| crystal | symmetry | case | experiment | method | remark | result |
|---|---|---|---|---|---|---|
| monoclinic Ge2ZrTiO8 | P2 | under biaxial strain of +1.5% in the (001) plane, other dimensions fixed | - | DFT-PBE | doubtful | orientationally averaged effective hole mass (harmonic average) 3.334 m_0 |
| trigonal YGaN2 | P3m1 | (0001) plane strained biaxially by -2% | - | DFT-PBEsol | - | orientationally averaged effective hole mass (harmonic average) 1.963 m_0; Voigt–Reuss–Hill shear modulus 33.32 GPa; modulus of elasticity (Hill average) 92.58 GPa; C11 203.8 GPa; C12 95.64 GPa |
| cubic dipotassium telluride | Fm-3m | - | - | SCAN | doubtful | orientationally averaged effective hole mass (harmonic average) 8.623 m_0 |
| B4SbP3 | P-43m | - | - | DFT (LDA) | - | orientationally averaged effective hole mass (harmonic average) 0.294 m_0; BP–BSb mixing energy (F-43m endmembers as reference) 111.8 meV atom⁻¹ |
| cubic CsNa3Cl4 | Pm-3m | - | - | DFT (LDA) | doubtful | orientationally averaged effective hole mass (harmonic average) 0.803 m_0 |
| rock-salt calcia | - | -1.6% uniaxial strain parallel to [111] | - | DFT-PBEsol | - | orientationally averaged effective hole mass (harmonic average) 0.822 m_0; strain energy 2.167 meV atom⁻¹; uniaxial stress (tension positive) -2.953 GPa |
| hexagonal lanthanum scandium oxide | P-6m2 | - | - | DFT-PBEsol | - | orientationally averaged effective hole mass (harmonic average) 1.490 m_0; Voigt–Reuss–Hill shear modulus 37.38 GPa; modulus of elasticity (Hill average) 101.3 GPa; C11 157.1 GPa; C12 103.9 GPa |
| orthorhombic ZrSn2SiO8 | Cmm2 | - | - | DFT-r2SCAN | - | orientationally averaged effective hole mass (harmonic average) 1.682 m_0 |
| α-calcium difluoride | - | - | - | DFT-PBEsol | - | orientationally averaged effective hole mass (harmonic average) 1.906 m_0 |
| wurtzite zinc(II) sulfide | P6_3mc | external pressure of 10 GPa | ZnS (P63mc) at ambient pressure: hole mass 1.4 m_e (along c, top), shear modulus 33.3 GPa (single crystal), Young's modulus 87.3 GPa (single crystal), C11 122 GPa (single crystal, ultrasonic), C12 59 GPa (single crystal, ultrasonic) | DFT-PBEsol | - | orientationally averaged effective hole mass (harmonic average) 0.456 m_0; Voigt–Reuss–Hill shear modulus 30.94 GPa; modulus of elasticity (Hill average) 85.52 GPa; C11 162.5 GPa; C12 104.0 GPa |
| LaYO3 | P3m1 | at 1.5 GPa | - | WC | doubtful | orientationally averaged effective hole mass (harmonic average) 1.126 m_0 |
| tetragonal InAl2BN4 | P-42m | +1% uniaxial strain parallel to [001] | - | DFT-PBEsol | - | orientationally averaged effective hole mass (harmonic average) 0.528 m_0; Voigt–Reuss–Hill shear modulus 116.8 GPa; modulus of elasticity (Hill average) 294.9 GPa; C11 311.0 GPa; C12 166.1 GPa |